DFT results

| Formula | Space group | Case | experimental value | Functional | Remark | Result |
|---|---|---|---|---|---|---|
| Cd₇STe₆ | R3m | Al(Cd) (site 5 of 7), 1-in-21 replacement | - | vdW-DF2 | doubtful: it includes the strain energy of another functional's geometry | substitutional energy -0.49 eV |
| AlGaY₄O | Cmcm | - | - | r²SCAN | - | number of electrons in occupied 3p states per Al atom 2.6; mean energy of the filled aluminum 3p states measured from the Fermi level -1.44 eV; number of electrons in occupied 2p states per O atom 4.8; mean energy of the filled oxygen 2p states measured from the Fermi level -6.21 eV |
| high-temperature V3O5 | C2/c | - | V3O5 (Magnéli phase, P2/c): density 4.76 g/cm³ | r²SCAN | - | cell length a 10.05 Å; length of lattice vector b 4.981 Å; lattice constant c 7.015 Å; density ρ 4.758 g/cm3; average nearest-neighbor distance ⟨d_NN⟩ 1.904 Å; conventional-cell β 112.2 degrees |
| Zn₅In | P4/mmm | - | - | HSE | - | calculated band gap 0.00 eV |
| CrTlF₄ | C2/c | - | - | r2SCAN+U shifted to the HSE06 gap | - | long-wavelength refractive index 1.75; high-frequency relative permittivity 3.07; refractive index at 589 nm 1.78; Δn(λ → ∞) 0.014; double refraction for 589 nm light 0.018; Abbe coefficient 38 |
| Ba₂BO₃Br | P-3m1 | Pr(Ba), crystallographic site 2d, x/a = 1/3, y/b = 2/3, z/c = 0.07 | - | r2SCAN with HSE06 band edges | further charges may be stable | PL band width W(300 K) for hole capture by the 0 state 0.67 eV |
| CoPbSiO₄ | P6₃ | pH: 7 | - | a Pourbaix diagram (r2SCAN+U, with tabulated energies of ions and oxides) | - | energy above the Pourbaix hull at pH = 7 and E = 1.23 V 0.10 eV atom⁻¹; fraction of atoms, not counting oxygen and hydrogen, that pass into solution or the gas phase at pH 7 and a potential of 1.23 V 33 %; V(O-containing solid products)/V(parent) at pH 7, E = 1.23 V 0.7 |
| Al₂InP₃ | Cc | P(Al), site 4a: 0.0 0.42 1 | - | r2SCAN with HSE06 band edges | - | (2+/+) charge transition level above the VBM 1.24 eV; (2+/+) charge transition level below the CBM 1.08 eV; (+/0) charge transition level above the VBM 1.48 eV; (+/0) charge transition level below the CBM 0.84 eV; (0/−) charge transition level above the VBM 2.16 eV; (0/−) charge transition level below the CBM 0.16 eV |
| C₁₀H₁₂O₈ | P-1 | at 1 GPa | - | r2SCAN+D3(BJ) | - | calculated band gap 3.27 eV |
| dicobalt silicide (Co₂Si) | Pnma | (110) slab, d_slab = 7.3 Å | - | r²SCAN | - | WF 4.65 eV |
| ordered Sn₀.₅Ge₀.₅Se₂ | I-4 | superlattice with a 3 + 3 repeat | - | r2SCAN+D3(BJ) | - | median optical excitation energy 4.963 eV |
| ordered Hf₀.₅Ti₀.₅As | P-3m1 | - | - | r²SCAN | - | real part of the dielectric constant at a wavelength of 633 nm 2.8; imaginary dielectric function ε_2(633 nm) 13 |
| Zn₂Al₄Ca₃ | P-62m | in the Ca₃Al₄Sn₂ lattice | - | GGA-PBEsol | - | resistivity ρ at 300 K 27.8 μΩ-cm |
| AsSF | P2₁/m | - | - | r2SCAN+rVV10 | - | shortest As–F distance 1.80 Å; shortest As–S distance 2.25 Å |
| NaBa4F10 | C2/m | - | - | r2SCAN shifted to the HSE06 gap | - | direct-transition absorption onset at α = 1 × 10⁴ cm⁻¹ 3.75 eV; calculated absorption edge offset above E_g 0.27 eV; direct-transition absorption onset at α = 10 × 10⁴ cm⁻¹ 5.19 eV; direct-transition absorption coefficient α(589 nm) 0.00 per μm; η_max of an ideal 0.5 μm thick solar cell (direct transitions only) 0.5 % |
| CaCuW2O8 | P-1 | - | - | r2SCAN+U | - | molecular-field ordering temperature 31 K; Curie–Weiss temperature -40 K; spin wave (SW) bandwidth W_SW 18 meV; maximum magnon velocity 15 km s⁻¹; velocity of the slowest spin waves 1.6 km s⁻¹ |
| Sc₄AsSb₂Bi | P2/m | (001)-plane biaxial strain: -2.4% | - | r2SCAN+rVV10+SOC | - | D(E) averaged from about 0.2 eV below to about 0.2 eV above E_F 0.168 states/eV per atom |
| barium metaniobate (BaNb₂O₆) | Pbam | - | - | r²SCAN | - | wavenumber of the most intense infrared band 138 cm-1; integrated molar absorption coefficient of the strongest IR band 3207 km/mol; sum of IR intensities 15889 km/mol; largest ω_LO among the polar modes 845 cm-1 |
| AlY₂Li₃S₆ | C2/m | - | - | r²SCAN | - | cell volume per atom 19.1 Å³ per atom |
| Ca4LaIn5 | P4/mmm | - | - | r²SCAN | - | number of electrons in occupied 5p states per In atom 2.6; mean energy of the filled indium 5p states measured from the Fermi level -1.55 eV |
| Zn₃S₂Se | Pm | V(S)[0] (site 1 of 4), cell size N_atoms = 24 | - | HSE | - | calculated largest energy gap near the Fermi level 2.167 eV; calculated energy gap between occupied and unoccupied states 2.167 eV |
| holmium orthoferrite (HoFeO₃) | - | - | ordered moment 4.6 μB (for Fe, 43 K) | HSE | 4f moments left out | highest Fe on-site moment magnitude within atom-centered spheres 3.98 μ_B |
| Sn₂Ir₂Al | P-3m1 | - | - | vdW-DF-cx | - | D(E) averaged from about 0.2 eV below to about 0.2 eV above E_F 0.238 states/eV per atom |
| Pd₂Ni₂Ti₂HfAs₄ | Pm | - | - | HSE06 + spin-orbit coupling | - | Seebeck coefficient S (undoped, DOS scattering, 300 K) -4 μV K⁻¹; Seebeck coefficient S (undoped, DOS scattering, 600 K) 1 μV K⁻¹; Seebeck coefficient S (undoped, DOS scattering, 900 K) 12 μV K⁻¹ |